Computed values

chalcostibite CuSbS2 in Pnma, N on S's site, site 4c at 0.12 0.25 0.32 / HSE06 / trap level E$_{t}$ − E$_{v}$ (−/0) 0.15 eV / trap depth E$_{c}$ − E$_{t}$ (−/0) 1.47 eV
Sr$_{4}$Pt$_{4}$Si in P4$_{2}$/n, no. 86 / r2SCAN / ratio of absorption cross-section to particle volume for a small sphere suspended in water at wavelengths of 400 to 700 nm 28 μm²/μm³ / ratio of absorption cross-section to particle volume for a small sphere suspended in water at wavelengths of 700 to 1350 nm 7.5 μm²/μm³
V$_{3}$CoNi$_{2}$ in P4/mmm, no. 123 / r2SCAN / maximum spin moment within an atomic sphere 0.93 Bohr magnetons
CsNO$_{3}$-II / vdW-DF2 / volume per atom 18.5 Å³/atom; vs measured: volume = 17.70 Å³/atom (diffraction)
MgHgSn$_{2}$As$_{4}$ in I$\bar{4}$, no. 82 / G0W0 from HSE06 with spin-orbit coupling / signed inversion gap at the G0W0 level (negative when bands are inverted) 0.45 eV / energy margin of the topological classification (G0W0) 0.45 eV
Sm$_{3}$ReO$_{8}$ in P2$_{1}$/c, no. 14 / r2SCAN (on a learned potential's structures, which DFT didn't relax again where its forces were small, with any size correction from that potential's own relaxations) (remark: here with no correction for the supercell's size) / hydrogen interstitial migration energy for three-dimensional diffusion 1.12 eV
α-Al2O3 in R-3c, C on Al's site next to a vacancy of Al / r2SCAN (remark: C_Al–v_Al(-5) may not be converged) / metastable trap level E$_{t}$ − E$_{v}$ (6−/5−) 6.47 eV
AgScS2 in R3m / r2SCAN / E above hull 39 meV atom⁻¹ / cohesive energy 4.59 eV atom⁻¹ / ρ$_{calc}$ 4.61 g/cc